1. KTlBr$_{2}$ [No. 166], at the lattice parameters of KTlI$_{2}$: PBEsol incompressibility 6 GPa
2. ordered In$_{0.8}$Ga$_{0.2}$As$_{0.2}$Sb$_{0.8}$ [No. 160]: HISS atomic volume 32 Å^3/atom
3. K2NiF4-type Ba$_{2}$ZrO$_{4}$, uniaxial strain ε = +3% along [001]: PBEsol calculated bandgap energy 3.1 eV
4. Pb$_{4}$Sn$_{2}$Ta$_{2}$O$_{13}$ [No. 8], temperature: 300: Boltzmann equation in PET-MAD, on a structure that the potential relaxed and DFT didn't orientationally averaged κ$_{ph}$ at T = 300 K from the BTE with MLIP force constants 1.35 W m⁻¹ K⁻¹, lattice thermal conductivity along the most conductive direction at 300 K from the Boltzmann transport equation with a machine-learned potential 1.59 W m⁻¹ K⁻¹, smallest principal value of the MLIP-based BTE lattice thermal conductivity tensor at 300 K 1.23 W m⁻¹ K⁻¹, ratio of κ$_{L}$ along the most conductive direction to that along the least conductive at 300 K (Boltzmann transport, ML interatomic potential) 1.30, average lattice thermal conductivity without isotope scattering at 300 K from the Boltzmann transport equation with a machine-learned interatomic potential 1.35 W m⁻¹ K⁻¹, mean relative phonon linewidth at 300 K (BTE, machine-learning potential) 4.30 %
5. Ba3Fe2NbO9 [P-3m1]: r2SCAN+U atomic volume 13 Å^3/atom
6. NiCu3 [I4/mmm], Co substituting for Ni, 1 in 8: r²SCAN density of states within about 0.4 eV of the Fermi energy 0.532 states/eV per atom, spin polarisation of the electronic states near the Fermi level -3.88 %, maximum site-projected spin moment 1.885 Bohr magnetons
7. C3H10Cl2N2 [P21/c]: r2SCAN+rVV10 calculated E$_{g}$^dir 5.34 eV
8. RuNO$_{2}$F$_{6}$ [No. 65], at a pressure of 6 GPa: PBEsol+SOC magnetization M 0.3 μ_B/atom
9. FeSn [C2/m]: r²SCAN elastic modulus c$_{11}$ 141 GPa, elastic modulus c$_{12}$ 54.5 GPa, elastic modulus c$_{13}$ 58.8 GPa, elastic modulus c$_{22}$ 151 GPa, elastic modulus c$_{23}$ 39.4 GPa, elastic modulus c$_{33}$ 187 GPa
10. ordered IrGa$_{0.5}$Al$_{0.5}$ [No. 123]: r²SCAN (remark: metallic, and in good metals electrons carry most of the heat) electron thermal conductivity at 300 K via the Wiedemann–Franz relation (PBEsol including spin–orbit interaction) 67 W m⁻¹ K⁻¹, Pugh's ductility index (B/G) 2.80, longitudinal speed of sound 5.02 km/s, transverse sound velocity 2.47 km/s, average sound velocity 2.77 km/s, Debye characteristic temperature 345 K, glass limit of κ$_{lat}$ 0.97 W m⁻¹ K⁻¹
11. AgPdBr$_{4}$ [No. 15]: r2SCAN+rVV10 shifted to the HSE06 gap calculated energy difference ΔE (absorption onset minus band gap) 0.20 eV, lowest photon energy with direct absorption coefficient α$_{dir}$ ≥ 10 μm⁻¹ 1.31 eV, α at 589 nm (direct transitions only) 21 per μm, theoretical maximum power conversion efficiency of a 0.5 μm thick solar cell from direct absorption 26.0 %
12. CuGePO [No. 160]: r²SCAN lowest Γ-point phonon frequency excluding acoustic modes (imaginary reported as negative) 23.76 cm^-1
13. Mg$_{2}$CrV$_{3}$O$_{8}$ [No. 148]: r2SCAN+U ab-plane hole mass 10 mₑ, effective mass of holes in the c direction 4.4 mₑ
14. Sc$_{4}$SbPTe$_{2}$ [No. 10]: r²SCAN Sb-site V$_{zz}$ -0.34 ×10²¹ V/m², EFG asymmetry parameter η at the Sb site 0.52, Sb NQCC (absolute value) 4.46 MHz, highest ν$_{NQR}$(Sb) 1.28 MHz, P-site V$_{zz}$ -0.44 ×10²¹ V/m², EFG asymmetry parameter η at the P site 0.32
15. AgHg$_{2}$BS$_{4}$ [No. 31], free holes: r2SCAN + spin-orbit coupling (remark: The undoped crystal's own electrons and holes change the coefficient by 10 μV/K or more up to 10¹⁸ per cm³ at 900 K, and the second set's often at heavier doping and lower temperature too. Those values hang on the gap, and on giving electrons and holes the same relaxation time. r2SCAN usually makes a gap too narrow. HSE06 gives these bands a gap of 1.63 eV) Seebeck coefficient at 900 K and a carrier concentration of 1e+18 cm⁻³ 514 uV/K, Seebeck coefficient at 900 K and a carrier concentration of 1e+19 cm⁻³ 546 uV/K, Seebeck coefficient at 900 K and a carrier concentration of 1e+20 cm⁻³ 353 uV/K, Seebeck coefficient at 900 K and a carrier concentration of 1e+21 cm⁻³ 172 uV/K
16. cubic ZnGa$_{2}$O$_{4}$(111) grown on 6H SiC(0001)A, coincidence cell 2: r2SCAN+rVV10 separation work 6.11 J m⁻², shortest interatomic distance across the interface 1.71 angstrom, interfacial dipole shift -1.93 eV
17. cobalt blue (CoAl$_{2}$O$_{4}$): r2SCAN+rVV10 formation energy from the elements -2.8 eV atom⁻¹; vs measured: formation enthalpy = -1948.9 kJ/mol, or -2.8856 eV/atom (298 K)
18. MgPd3Au12 [P4/mmm]: r²SCAN mean atoms-in-molecules (AIM) basin volume for Mg 5.5 Å^3, mean atoms-in-molecules (AIM) basin volume for Pd 15.4 Å^3, mean atoms-in-molecules (AIM) basin volume for Au 18.3 Å^3
19. KGeO(PO$_{4}$) [No. 33], F$_\text{O}$, 4a (0.23, 0.55, 0.69), allowed μ$_{i}$ giving the lowest defect ΔH$_{f}$: r2SCAN with HSE06 band edges defect formation energy ΔH$_{D}$,q (q = +1, E$_{F}$ = E$_{V}$) -3.06 eV, defect formation energy ΔH$_{D}$,q (q = 0, E$_{F}$ = E$_{V}$) 1.65 eV, defect formation energy ΔH$_{D}$,q (q = -1, E$_{F}$ = E$_{V}$) 5.60 eV
20. 2H-WSe$_{2}$, absolute temperature 300 K: r2SCAN+rVV10 phononic part of the thermal conductivity 39 W m⁻¹ K⁻¹, lattice contribution to thermal conductivity in the isotopically pure limit 42 W m⁻¹ K⁻¹, κ$_{L}$ at 100 nm grain size 16 W m⁻¹ K⁻¹, lattice thermal diffusivity (D$_{lat}$) 21 mm²/s, C$_{V}$ 1.86 MJ/(m³ K), heat-capacity-weighted anharmonic linewidth (% of frequency) 0.21; vs measured: thermal conductivity = 2.2 W/(m K) (along c, 295 K, time-domain thermoreflectance)
21. Al$_{2}$O$_{3}$ [No. 12], absolute temperature 600 K: r²SCAN Λ$_{median}$ of heat-carrying phonons 12 nm, κ-weighted median phonon speed 4.8 km/s, median τ of heat-carrying phonons 2.5 ps
22. CaBi$_{2}$S$_{4}$ [No. 62]: r2SCAN+rVV10 Pugh's ductility index (B/G) 2.68, longitudinal speed of sound 3.81 km/s, transverse sound velocity 1.90 km/s, average sound velocity 2.13 km/s, Debye characteristic temperature 217 K, glass limit of κ$_{lat}$ 0.49 W m⁻¹ K⁻¹
23. FeCo$_{6}$Ga$_{5}$ [No. 65]: r²SCAN phonon cut-off frequency ν$_{max}$ 291 cm^-1, average phonon frequency ⟨ω⟩ 199 cm^-1, first-moment Debye temperature 382 K, widest phononic band gap 0 cm^-1, zero-point vibrational energy (ZPVE) 37.1 meV atom⁻¹, heat capacity per unit mass at constant volume and 298 K 0.364 kJ/(kg K)
24. Cu$_{2}$HgO$_{4}$ [No. 88]: r2SCAN+U+rVV10 density ρ 8.50 g/cc, signed distance to the hull of all other phases (positive above) 53 meV atom⁻¹